Simulation summary

r2SCAN+rVV10 predicts that RbZr2Pd2As3 (P-4m2) has a formation energy from the elements of -0.85 eV atom⁻¹.

DFT-PBE gives AcRh (Cmcm) a mass density of 10.44 g cm⁻³, an energy relative to the most stable decomposition products of -52 meV per atom, a crystal binding energy relative to isolated atoms of 5.35 eV atom⁻¹ and a density of states at the Fermi level of 0.44 per eV per atom.

DFT-PBEsol predicts that CoPd (R3̄m) has a V/N of 12.8 Å³ per atom.

DFT (r2SCAN) predicts that orthorhombic GaO₅ScSr₂ has a mass density of 4.82 g cm⁻³, an energy relative to the most stable decomposition products of -29 meV per atom and a crystal binding energy relative to isolated atoms of 5.82 eV atom⁻¹.

DFT-PBE gives Al₅LaNi₂ (Immm) a mass density of 4.70 g cm⁻³, an energy relative to the most stable decomposition products of -38 meV per atom, a crystal binding energy relative to isolated atoms of 4.47 eV atom⁻¹ and a density of states at the Fermi level of 0.34 per eV per atom.

r2SCAN+rVV10 predicts that Cs2MnTe2 (Ibam) has a total magnetic moment per atom of 0.00 μB per atom.

rev-vdW-DF2 gives rhombohedral Br₃CsGe a mass density of 4.24 g cm⁻³ and an energy relative to the most stable decomposition products of -18 meV per atom.

DFT-PBE predicts that AlIn2N2P (I-4m2) (remark: doubtful) has a DOS near EF (about ±0.2 eV) of 0.040 states/eV per atom.

r2SCAN+rVV10 predicts that CaPb3Br8 (Pm-3m) has a lowest optic-mode frequency ω_opt,min of -26 cm^-1 and a highest phonon frequency of 170 cm^-1.

r2SCAN+rVV10 gives K₃P (P6₃/mmc) a mass density of 1.80 g cm⁻³, an energy relative to the most stable decomposition products of -53 meV per atom and a crystal binding energy relative to isolated atoms of 1.94 eV atom⁻¹.

r2SCAN+U predicts that CoMnF6 (P312) has a mass density of 4.22 g cm⁻³ and an energy relative to the most stable decomposition products of 19 meV per atom.

DFT (r2SCAN) predicts that fluorite-type H₂La (-0.5% (001) biaxial strain) has a frequency of the lowest Γ-point optical mode (negative values denote imaginary frequencies) of 813.7 cm^-1, a ρph(300 K) in the ab plane of 21.11 μΩ-cm, a phonon-limited electrical resistivity ρc at 300 K of 21.77 μΩ-cm, an electron-phonon mass enhancement parameter λ of 0.257 and an electronic mean free path ℓ at 300 K of 8.214 nm. When unstrained H2La (Fm-3m) is measured, the resistivity is 30 μΩ cm (295 K).

DFT (r2SCAN) gives AgCuF₆Rb (C2/c) a total magnetic moment per atom of 0.00 μB per atom.

r2SCAN+U predicts that weberite F₇GaNa₂Ni has a total magnetic moment per atom of 0.00 μB per atom.

DFT-PBEsol gives TaW (Pm-3m) a K0 of 267 GPa.

DFT-PBEsol gives K2MoO4(CO2) (C2) (window: 700 1400) a position of the strongest Raman peak between 700 and 1400 cm⁻¹ of 890 cm^-1, a Raman efficiency of the most intense line between 700 and 1400 cm⁻¹ of 57.0 10⁻⁹ per cm and steradian, a Raman efficiency summed over all non-longitudinal modes between 700 and 1400 cm⁻¹ of 106.2 10⁻⁹ per cm and steradian, an area of the most intense Raman band in the 700–1400 cm⁻¹ range as a percentage of the full-spectrum area of 14 % and a highest zone-centre vibrational wavenumber excluding the longitudinal-optical (LO) shift of 2355 cm^-1.

DFT (r2SCAN) gives Au₄RbSn₅ (I4̄) a total magnetic moment per atom of 0.00 μB per atom.

DFT-PBEsol gives BiNb₆Sn (Pm3̄) a V/N of 18.4 Å³ per atom.

DFT (r2SCAN) gives K₄MoO₈S (F222) a total magnetic moment per atom of 0.00 μB per atom.

r2SCAN+U predicts that Mn₂O₉Rb₂Se₂ (R3m) has a mass density of 4.39 g cm⁻³.

rev-vdW-DF2 gives InN₂Sc (I4̄2d) a harmonic mean of the directional hole effective masses of 1.664 m_e.

hybrid DFT (HSE06) gives BrCuSe₃ (Pmna) a calculated band gap Eg of 1.83 eV. When BrCuSe3 (phase not stated) is measured, the optical gap is 2.0 eV (single crystal, 298 K, approximate value, spectral reflectance).

vdW-DF-C09 predicts that monoclinic N₃Na has a formation energy from the elements of -0.41 eV atom⁻¹. In the lab, N3Na (R-3m) shows a formation enthalpy of 21.3 kJ/mol (at 298 K).

DFT (r2SCAN) gives BaCu2F8 (I422) an electronic dielectric permittivity εel (r2SCAN meta-GGA) of 2.41.